First-principles data

- PrAcO₂Te in P4/nmm, #129, temperature: 300: Boltzmann equation in PBEsol isotropic average of κ_ph at T = 300 K from the Peierls-Boltzmann equation at the PBEsol level 6.57 W/(m·K), lattice thermal conductivity along the least conductive direction at 300 K (BTE, PBEsol) 2.21 W/(m·K), max/min anisotropy ratio of κ_lat at 300 K from Boltzmann transport calculations using the PBEsol functional 3.96, phonon ⟨Γ/ω⟩ at 300 K (PBEsol, BTE) 1.1 %, relative contribution of phonon coherences to the lattice thermal conductivity at 300 K (BTE, PBEsol) 2 %
- Ba2LaGaO5 in Ima2, temperature: 300: Boltzmann equation in PBEsol isotropic average of κ_ph at T = 300 K from the Peierls-Boltzmann equation at the PBEsol level 1.20 W/(m·K), lattice thermal conductivity along the least conductive direction at 300 K (BTE, PBEsol) 1.11 W/(m·K), max/min anisotropy ratio of κ_lat at 300 K from Boltzmann transport calculations using the PBEsol functional 1.18, phonon ⟨Γ/ω⟩ at 300 K (PBEsol, BTE) 7.3 %, relative contribution of phonon coherences to the lattice thermal conductivity at 300 K (BTE, PBEsol) 42 %
- YCuSe2 in R3m: Boltzmann equation in PBEsol isotropic average of κ_ph at T = 300 K from the Peierls-Boltzmann equation at the PBEsol level 2.04 W/(m·K)
- marcasite-type OsSb₂, temperature: 300: Boltzmann equation in PBEsol isotropic average of κ_ph at T = 300 K from the Peierls-Boltzmann equation at the PBEsol level 24.76 W/(m·K)
- rhombohedral LaAlO3 in R-3c, temperature: 300, grain: 20: Boltzmann equation in PBEsol isotropic average of κ_ph at T = 300 K from the Peierls-Boltzmann equation at the PBEsol level 7.93 W/(m·K), lattice thermal conductivity along the least conductive direction at 300 K (BTE, PBEsol) 7.24 W/(m·K), max/min anisotropy ratio of κ_lat at 300 K from Boltzmann transport calculations using the PBEsol functional 1.28, phonon ⟨Γ/ω⟩ at 300 K (PBEsol, BTE) 2.3 %, relative contribution of phonon coherences to the lattice thermal conductivity at 300 K (BTE, PBEsol) 9 %, average lattice thermal conductivity for a grain size of 20 nm at 300 K (BTE, PBEsol) 5.77 W/(m·K); vs lab value: thermal conductivity = 9 W/(m K) (295 K)